DFT results

With DFT-r2SCAN, we obtain for Y6Ni16Si7 (Fm-3m) a ρ_calc of 6.94 g/cm3, a ΔE vs. competing phases of 29 meV/atom, a cohesive energy of 5.21 eV/atom and a density of states at the Fermi level of 0.69 per eV per atom. With DFT-PBEsol, we obtain for Mn2NF2Cl (Pmmm) (remark: not the ground state) a mean atomic volume of 12.3 A^3/atom. Calculations on Sc3PbSe4 (Pm-3m) with DFT-PBE yield a longitudinal wave velocity of the polycrystalline aggregate of 4.362 km s⁻¹, a transverse elastic wave velocity in the polycrystal of 2.369 km s⁻¹ and a θD^el of 276.8 K. Calculations on Cr2CuSe3Br (R-3m) with DFT-r2SCAN yield a net spin moment of 0.86 μB per atom. When Cr2CuSe3Br (phase not stated) is measured, the saturation moment per atom is 0.749 μB (4 K, at 10 kOe). Calculations on the (100) surface of Ta3MoC4 (Pm-3m) with PET-MAD yield a non-dissociative CH4 adsorption energy for structures optimised and evaluated with a machine-learning interatomic potential of -0.06 eV and a dissociative adsorption energy of CH4 with fragments on neighboring sites, relaxed and evaluated with a machine-learned potential of 0.58 eV. With r2SCAN+rVV10, we obtain for PdCl2 (palladium dichloride) (C2/m) a ρ_calc of 4.31 g/cm3, a ΔE vs. competing phases of 41 meV/atom and a cohesive energy of 3.03 eV/atom. Experimentally, PdCl2 (phase not stated) has a density of 4.08 g/cm³ (291 K) and a cohesive energy of 2.83 eV per atom (heats of formation). Calculations on BiNaKAs (P2_1/c) with r2SCAN+rVV10 yield a modulus of rigidity (G) of 8.3 GPa and a Young modulus of 21.6 GPa. Calculations on CaGe2 (calcium digermanide) (P-3m1) with DFT (LDA) yield a mean atomic volume of 21.8 A^3/atom. With DFT-PBE, we obtain for MnRbCs4S4 (I222) a mean atomic volume of 40.3 A^3/atom. With PET-OMAD-S (machine-learned potential), we obtain for rock-salt BaS (Fm-3m) (at 1.5 GPa) a mean atomic volume of 30.9 A^3/atom. In experiments on BaS (Fm-3m) at ambient pressure, the volume is 32.58 Å³/atom (diffraction). Calculations on TlCrCl3 (C2/c) with r2SCANh yield a r²SCANh bandgap Eg of 1.13 eV and a minimum direct gap minus fundamental gap from r2SCANh of 0.08 eV. With DFT (LDA), we obtain for a two-dimensional (2D) nanosheet of ordered GaSe0.5S0.5 (P3m1) (3-layer slab) a cleavage energy of 0.14 J/m². Calculations on AuCs2Cl (P4/mmm) with DFT-HSE06 yield a computed VBM–CBM gap of 1.89 eV. With r2SCAN+rVV10, we obtain for the (1 0 0) surface of NiYSb (F-43m) (different cut, spin-unpolarized) (remark: may be polar) a surface energy σ of 1.52 J/m². Calculations on RuCaK2H6 (Fm-3m) with r2SCAN+rVV10 yield a net spin moment of 0.00 μB per atom. Calculations on hexagonal close-packed yttrium (at p = 1.5 GPa) with DFT-r2SCAN yield a (ρλ)_ab of 15.95 10⁻¹⁶ Ω m² and an out-of-plane (c-axis) ρλ product of 6.242 10⁻¹⁶ Ω m².